Computed values

According to r2SCAN and r2SCAN+rVV10, CaBiBS4 (C2/m) has a highest polar LO phonon frequency of 917 1/cm.

According to PBEsol+SOC, InPdPt2 (P4/mmm, #123) has an a-axis plasma energy of 4.1 eV and a ħω_p,c of 3.8 eV.

At the r2SCAN level, O7Pr2Ru2 (Fd-3m, #227) (remark: without LO-TO splitting) shows a maximum zone-center phonon frequency (no LO-TO splitting) of 624 1/cm.

At the r2SCAN level, Cu5Ge2Mg (P4/mmm, #123) shows an imaginary part of the interband dielectric function at 0.5 eV of 28, an imaginary part of the interband dielectric function at 0.75 eV of 47, an imaginary part of the interband dielectric function at 1 eV of 29, an imaginary part of the interband dielectric function at 1.25 eV of 23, an imaginary part of the interband dielectric function at 1.5 eV of 21 and an imaginary part of the interband dielectric function at 2 eV of 24.

At the r2SCAN+rVV10 level, tetragonal GeO2(100) covered by rhombohedral Sb2Te3(0001) shows a work of interfacial separation of 0.25 J/m², a minimum interfacial distance of 3.14 Å and an interface dipole Δ of -0.83 eV.

At the r2SCAN+rVV10 level, As4AtFrO6 (P6/mmm, #191) shows a density-of-states mass of conduction electrons of 0.43 m_0, a N_c at 300 K of 7e+18 cm⁻³, a splitting between the lowest and second-lowest conduction bands of 0.24 eV, a m_h of 0.90 m_0, a valence-band density-of-states effective mass of 3.9 m_0 and a N_v at 300 K of 2e+20 cm⁻³.

Experimentally, MoO4Zn (P2/c) has a highest zone-centre phonon of 878 cm⁻¹ (powder, FT-Raman). At the vdW-DF-cx level, MoO4Zn (I41/a, #88) (remark: without LO-TO splitting) shows a maximum zone-center phonon frequency (no LO-TO splitting) of 834 1/cm.

At the r2SCAN level, In3S8Sc3Ti (R-3m, #166) shows a Pugh's ratio B/G of 1.50, a longitudinal wave speed c_L of 4.69 km/s, a shear wave velocity of 2.79 km/s, a v_m of 3.09 km/s, a Debye temperature of 323 K and a κ_L,min of 0.71 W m-1 K-1.

At the r2SCAN level, Cl6Cs2Np (Fm-3m, #225) shows an atomic volume of 34.0 Å³/atom.

At the r2SCAN+rVV10 level, F6Hg3PuTe2 (C2/m, #12) shows an atomic volume of 19.4 Å³/atom.

Measurements on OZn (wurtzite, P63mc) find a zone-centre LO phonon of 574 cm⁻¹ (A1, bulk sample, Raman spectroscopy) and a Debye temperature of 416 K (extrapolated to 0 K). According to r2SCAN, OZn (P3m1, #156) has an ω_max of 564 1/cm, a highest Γ-point LO phonon wavenumber of 564 1/cm, an average phonon frequency of 318 1/cm, a Θ_D from the first moment of the phonon DOS of 611 K, a largest phonon DOS gap of 114 1/cm and a zero-point energy correction of 59.2 meV per atom.

At the LDA level, CuTaNbSb3 (I212121) (remark: doubtful: it includes the strain energy of another functional's geometry) shows an enthalpy of formation of -0.09 eV atom⁻¹.